First-principles data

r2SCAN+U gives LaVP2O8 (C2, monoclinic) a vib. entropy (50 K) of 14 J/(mol K), a vib. entropy (100 K) of 53 J/(mol K), a vib. entropy (200 K) of 133 J/(mol K), a vib. entropy (298 K) of 203 J/(mol K), a vib. entropy (600 K) of 365 J/(mol K) and a vib. entropy (1000 K) of 504 J/(mol K). r2SCAN+U+rVV10 gives V3O7 (Pmmn, orthorhombic) a vib. entropy (50 K) of 9 J/(mol K), a vib. entropy (100 K) of 38 J/(mol K), a vib. entropy (200 K) of 108 J/(mol K), a vib. entropy (298 K) of 171 J/(mol K), a vib. entropy (600 K) of 312 J/(mol K) and a vib. entropy (1000 K) of 431 J/(mol K). r2SCAN+rVV10 predicts that 1T-ZrTe2 (P-3m1, trigonal) has a vib. entropy (50 K) of 18.6 J/(mol K), a vib. entropy (100 K) of 52.2 J/(mol K), a vib. entropy (200 K) of 97.8 J/(mol K), a vib. entropy (298 K) of 126.3 J/(mol K), a vib. entropy (600 K) of 177.9 J/(mol K) and a vib. entropy (1000 K) of 216.0 J/(mol K). Experiment gives it a standard entropy of 124.2 J/(mol K) (298.15 K, low-temperature calorimetry). r2SCAN+U gives MnMgSbO6 (P-31c, trigonal) a vib. entropy (50 K) of 8.1 J/(mol K), a vib. entropy (100 K) of 32.4 J/(mol K), a vib. entropy (200 K) of 94.5 J/(mol K), a vib. entropy (298 K) of 153.9 J/(mol K), a vib. entropy (600 K) of 287.1 J/(mol K) and a vib. entropy (1000 K) of 396.0 J/(mol K). r2SCAN meta-GGA gives ZnCaGe2O6 (C2/c, monoclinic) a vib. entropy (50 K) of 13 J/(mol K), a vib. entropy (100 K) of 50 J/(mol K), a vib. entropy (200 K) of 129 J/(mol K), a vib. entropy (298 K) of 195 J/(mol K), a vib. entropy (600 K) of 342 J/(mol K) and a vib. entropy (1000 K) of 462 J/(mol K). r2SCAN+rVV10 gives C12H2AgCl2N4 (P2/c, monoclinic) a vib. entropy (50 K) of 48 J/(mol K), a vib. entropy (100 K) of 118 J/(mol K), a vib. entropy (200 K) of 242 J/(mol K), a vib. entropy (298 K) of 344 J/(mol K), a vib. entropy (600 K) of 582 J/(mol K) and a vib. entropy (1000 K) of 798 J/(mol K). r2SCAN+rVV10 gives CrCuP2Se6 (C2, monoclinic) (remark: At 298 K the displacement of Cu is too large for harmonic theory to hold) a vib. entropy (50 K) of 67 J/(mol K), a vib. entropy (100 K) of 152 J/(mol K), a vib. entropy (200 K) of 279 J/(mol K), a vib. entropy (298 K) of 367 J/(mol K), a vib. entropy (600 K) of 532 J/(mol K) and a vib. entropy (1000 K) of 658 J/(mol K). r2SCAN+rVV10 predicts that antifluorite Na2Te has a vib. entropy (50 K) of 17.7 J/(mol K), a vib. entropy (100 K) of 48.6 J/(mol K), a vib. entropy (200 K) of 93.0 J/(mol K), a vib. entropy (298 K) of 121.5 J/(mol K), a vib. entropy (600 K) of 172.8 J/(mol K) and a vib. entropy (1000 K) of 210.9 J/(mol K). r2SCAN meta-GGA gives BaSm2O4 (Pnma) a vib. entropy (50 K) of 17.5 J/(mol K), a vib. entropy (100 K) of 56.0 J/(mol K), a vib. entropy (200 K) of 128.8 J/(mol K), a vib. entropy (298 K) of 185.5 J/(mol K), a vib. entropy (600 K) of 298.2 J/(mol K) and a vib. entropy (1000 K) of 385.0 J/(mol K). r2SCAN+U gives Co2ZnSbO6 (P1, triclinic) a vib. entropy (50 K) of 9 J/(mol K), a vib. entropy (100 K) of 41 J/(mol K), a vib. entropy (200 K) of 118 J/(mol K), a vib. entropy (298 K) of 187 J/(mol K), a vib. entropy (600 K) of 337 J/(mol K) and a vib. entropy (1000 K) of 459 J/(mol K). r2SCAN meta-GGA predicts that PdNa2P2O7 (C2/c, monoclinic) has a vib. entropy (50 K) of 17 J/(mol K), a vib. entropy (100 K) of 59 J/(mol K), a vib. entropy (200 K) of 146 J/(mol K), a vib. entropy (298 K) of 220 J/(mol K), a vib. entropy (600 K) of 384 J/(mol K) and a vib. entropy (1000 K) of 523 J/(mol K). r2SCAN meta-GGA predicts that BaB2O4 (R-3c, rhombohedral) has a vib. entropy (50 K) of 15.4 J/(mol K), a vib. entropy (100 K) of 44.8 J/(mol K), a vib. entropy (200 K) of 93.8 J/(mol K), a vib. entropy (298 K) of 131.6 J/(mol K), a vib. entropy (600 K) of 219.1 J/(mol K) and a vib. entropy (1000 K) of 297.5 J/(mol K). r2SCAN+U gives VMnLiF6 (P4_2nm, tetragonal) a vib. entropy (50 K) of 12.6 J/(mol K), a vib. entropy (100 K) of 52.2 J/(mol K), a vib. entropy (200 K) of 138.6 J/(mol K), a vib. entropy (298 K) of 208.8 J/(mol K), a vib. entropy (600 K) of 351.9 J/(mol K) and a vib. entropy (1000 K) of 462.6 J/(mol K). r2SCAN meta-GGA predicts that LaSn2 (Cmmm) has a vib. entropy (50 K) of 25.8 J/(mol K), a vib. entropy (100 K) of 63.3 J/(mol K), a vib. entropy (200 K) of 110.4 J/(mol K), a vib. entropy (298 K) of 139.5 J/(mol K), a vib. entropy (600 K) of 191.4 J/(mol K) and a vib. entropy (1000 K) of 229.5 J/(mol K). r2SCAN+rVV10 predicts that chalcopyrite SnCdAs2 has a vib. entropy (50 K) of 27.6 J/(mol K), a vib. entropy (100 K) of 64.8 J/(mol K), a vib. entropy (200 K) of 120.8 J/(mol K), a vib. entropy (298 K) of 158.0 J/(mol K), a vib. entropy (600 K) of 226.0 J/(mol K) and a vib. entropy (1000 K) of 276.4 J/(mol K). In the lab, SnCdAs2 (I-42d) shows a standard entropy of 173.3 J/(mol K). r2SCAN+rVV10 gives HfBa4S6 (R-3c, rhombohedral) a vib. entropy (50 K) of 53 J/(mol K), a vib. entropy (100 K) of 147 J/(mol K), a vib. entropy (200 K) of 296 J/(mol K), a vib. entropy (298 K) of 396 J/(mol K), a vib. entropy (600 K) of 582 J/(mol K) and a vib. entropy (1000 K) of 722 J/(mol K). r2SCAN+rVV10 predicts that ordered Hg0.5Cd0.5Te (Cm, monoclinic) has a vib. entropy (50 K) of 27.8 J/(mol K), a vib. entropy (100 K) of 52.8 J/(mol K), a vib. entropy (200 K) of 84.2 J/(mol K), a vib. entropy (298 K) of 103.4 J/(mol K), a vib. entropy (600 K) of 138.0 J/(mol K) and a vib. entropy (1000 K) of 163.4 J/(mol K). r2SCAN+U gives RuNiAgF6 (P-31c, trigonal) a vib. entropy (50 K) of 28.8 J/(mol K), a vib. entropy (100 K) of 78.3 J/(mol K), a vib. entropy (200 K) of 171.0 J/(mol K), a vib. entropy (298 K) of 242.1 J/(mol K), a vib. entropy (600 K) of 386.1 J/(mol K) and a vib. entropy (1000 K) of 497.7 J/(mol K). r2SCAN meta-GGA gives Mg3Ba2F10 (C2/m, monoclinic) a vib. entropy (50 K) of 28 J/(mol K), a vib. entropy (100 K) of 100 J/(mol K), a vib. entropy (200 K) of 248 J/(mol K), a vib. entropy (298 K) of 366 J/(mol K), a vib. entropy (600 K) of 604 J/(mol K) and a vib. entropy (1000 K) of 790 J/(mol K). r2SCAN+rVV10 predicts that HfAg4Te4 (I-42m, tetragonal) has a vib. entropy (50 K) of 95.4 J/(mol K), a vib. entropy (100 K) of 203.4 J/(mol K), a vib. entropy (200 K) of 342.0 J/(mol K), a vib. entropy (298 K) of 428.4 J/(mol K), a vib. entropy (600 K) of 583.2 J/(mol K) and a vib. entropy (1000 K) of 697.5 J/(mol K). r2SCAN+U predicts that VHfSi2O7 (C2, monoclinic) has a vib. entropy (50 K) of 9 J/(mol K), a vib. entropy (100 K) of 40 J/(mol K), a vib. entropy (200 K) of 111 J/(mol K), a vib. entropy (298 K) of 176 J/(mol K), a vib. entropy (600 K) of 327 J/(mol K) and a vib. entropy (1000 K) of 455 J/(mol K). r2SCAN meta-GGA predicts that HfLa2O5 (C2/c, monoclinic) has a vib. entropy (50 K) of 16.0 J/(mol K), a vib. entropy (100 K) of 55.2 J/(mol K), a vib. entropy (200 K) of 131.2 J/(mol K), a vib. entropy (298 K) of 192.0 J/(mol K), a vib. entropy (600 K) of 316.8 J/(mol K) and a vib. entropy (1000 K) of 416.0 J/(mol K). r2SCAN meta-GGA gives Sn3Zr5B (P6_3/mcm, hexagonal) a vib. entropy (50 K) of 25.2 J/(mol K), a vib. entropy (100 K) of 93.6 J/(mol K), a vib. entropy (200 K) of 209.7 J/(mol K), a vib. entropy (298 K) of 288.9 J/(mol K), a vib. entropy (600 K) of 438.3 J/(mol K) and a vib. entropy (1000 K) of 551.7 J/(mol K). r2SCAN meta-GGA predicts that CuAl2-type FeGe2 has a vib. entropy (50 K) of 6.3 J/(mol K), a vib. entropy (100 K) of 27.9 J/(mol K), a vib. entropy (200 K) of 67.2 J/(mol K), a vib. entropy (298 K) of 94.5 J/(mol K), a vib. entropy (600 K) of 144.9 J/(mol K) and a vib. entropy (1000 K) of 182.7 J/(mol K). r2SCAN+rVV10 predicts that Ag2BaGeTe3Se (P1, triclinic) has a vib. entropy (50 K) of 96.8 J/(mol K), a vib. entropy (100 K) of 192.8 J/(mol K), a vib. entropy (200 K) of 316.0 J/(mol K), a vib. entropy (298 K) of 392.0 J/(mol K), a vib. entropy (600 K) of 529.6 J/(mol K) and a vib. entropy (1000 K) of 631.2 J/(mol K). r2SCAN+rVV10 predicts that C5H9NO2PbS (P21) has a vib. entropy (50 K) of 30 J/(mol K), a vib. entropy (100 K) of 76 J/(mol K), a vib. entropy (200 K) of 158 J/(mol K), a vib. entropy (298 K) of 226 J/(mol K), a vib. entropy (600 K) of 395 J/(mol K) and a vib. entropy (1000 K) of 566 J/(mol K). r2SCAN meta-GGA predicts that InAgSe2 (R-3m, rhombohedral) has a vib. entropy (50 K) of 34.0 J/(mol K), a vib. entropy (100 K) of 82.0 J/(mol K), a vib. entropy (200 K) of 144.4 J/(mol K), a vib. entropy (298 K) of 182.8 J/(mol K), a vib. entropy (600 K) of 251.6 J/(mol K) and a vib. entropy (1000 K) of 302.4 J/(mol K). r2SCAN meta-GGA predicts that ZrSi2 (Pnma, orthorhombic) has a vib. entropy (50 K) of 2.4 J/(mol K), a vib. entropy (100 K) of 14.7 J/(mol K), a vib. entropy (200 K) of 45.3 J/(mol K), a vib. entropy (298 K) of 69.9 J/(mol K), a vib. entropy (600 K) of 118.5 J/(mol K) and a vib. entropy (1000 K) of 156.0 J/(mol K). r2SCAN meta-GGA gives Mg3Ti2Al18 (Fd-3m) a vib. entropy (50 K) of 23 J/(mol K), a vib. entropy (100 K) of 133 J/(mol K), a vib. entropy (200 K) of 386 J/(mol K), a vib. entropy (298 K) of 580 J/(mol K), a vib. entropy (600 K) of 957 J/(mol K) and a vib. entropy (1000 K) of 1244 J/(mol K). r2SCAN+U predicts that Ca4CoO6 (R-3c) has a vib. entropy (50 K) of 7 J/(mol K), a vib. entropy (100 K) of 38 J/(mol K), a vib. entropy (200 K) of 126 J/(mol K), a vib. entropy (298 K) of 207 J/(mol K), a vib. entropy (600 K) of 376 J/(mol K) and a vib. entropy (1000 K) of 510 J/(mol K). r2SCAN meta-GGA predicts that AlCrSe3 (Pnma) has a vib. entropy (50 K) of 16.0 J/(mol K), a vib. entropy (100 K) of 50.5 J/(mol K), a vib. entropy (200 K) of 111.0 J/(mol K), a vib. entropy (298 K) of 154.5 J/(mol K), a vib. entropy (600 K) of 237.5 J/(mol K) and a vib. entropy (1000 K) of 300.5 J/(mol K). r2SCAN meta-GGA predicts that Mg3La (Fm-3m, cubic) has a vib. entropy (50 K) of 15.2 J/(mol K), a vib. entropy (100 K) of 47.2 J/(mol K), a vib. entropy (200 K) of 101.2 J/(mol K), a vib. entropy (298 K) of 138.0 J/(mol K), a vib. entropy (600 K) of 205.6 J/(mol K) and a vib. entropy (1000 K) of 256.0 J/(mol K).